When aluminum (at 3 GPa) is calculated with PBEsol, the density of states within about 0.2 eV of the Fermi level is 0.382 states/eV per atom, the mean Fermi velocity is 14.79 10⁵ m/s, the Drude plasma energy (mean over directions) is 12.43 eV and the resistivity times mean free path, ρλ (mean over directions) is 4.990 10⁻¹⁶ Ω m². In experiments on Al (Fm-3m) at ambient pressure, the plasma energy is 14.98 eV and the product of resistivity and mean free path is 7.6 10⁻¹⁶ Ω m² (single crystal, by Fuchs' model, residual resistivity against thickness).

When CsRbI₂ in No. 123 is calculated with PBEsol0, the calculated band gap is 5.48 eV.

We ran PBEsol on RuNiGe₂ in No. 26 (-1.2% biaxial strain in the (001) plane) and found that its density of states within about 0.2 eV of the Fermi level is 0.306 states/eV per atom, its energy relative to the unstrained cell is 3.508 meV/atom and its mean in-plane stress, positive in tension is -3.196 GPa.

We ran PBE+D3(BJ) on NaLi₂F₃ in No. 71 and found that its energy of formation is -2.89 eV per atom.

When MgCd₃Se₄ in No. 121 is calculated with r2SCAN+rVV10, the net moment is 0.00 μB per atom.

We ran G0W0@HSE06 on Ag₃Ni₂F₇ in No. 12 (start: HSE06) and found that its band gap by G0W0 from HSE06 is 4.30 eV, its least direct gap within one spin by G0W0 from HSE06 is 4.40 eV, its splitting of the conduction edge between the spins by G0W0 from HSE06 is 0.05 eV and its splitting of the valence edge between the spins by G0W0 from HSE06 is 0.00 eV.

When alpha-bismuth niobate is calculated with HSE06, of the electrons alone, at long wavelengths, the birefringence is 0.055 and the refractive index is 2.251.

We ran PBEsol on HSE06 bands + spin-orbit coupling on magnesium germanium nitride in No. 156 (+1.5% biaxial strain in the (0001) plane) and found that its electron mobility at 300 K (mean over directions) is 511.4 cm²/(V s) and its electron mobility at 300 K (normal to the strained plane) is 410.0 cm²/(V s).